DFT results

When NaNO2 (Imm2) is measured, the volume is 13.83 Å³/atom (diffraction). With PBE0, we obtain for NaNO2 in Imm2 a mean atomic volume of 13.5 Å³/atom.
With HSE06, we obtain for Rb3Bi(PO4)2 in P-3m1, #164 a computed min. direct gap of 5.49 eV, a computed band gap with SOC of 4.27 eV and a computed minimum direct band gap with spin-orbit coupling of 4.55 eV.
With PBEsol+DMFT, we obtain for CrAs2Se6 in R3, #146 a largest long-lived d-shell local moment in the paramagnetic state of 3.015 μ_B and a max. d-shell μ_inst of 3.289 μ_B.
Calculations on La4Co in I41/amd with r²SCAN yield an average net Bader charge per La atom of 0.41 e and an average net Bader charge per Co atom of -1.65 e.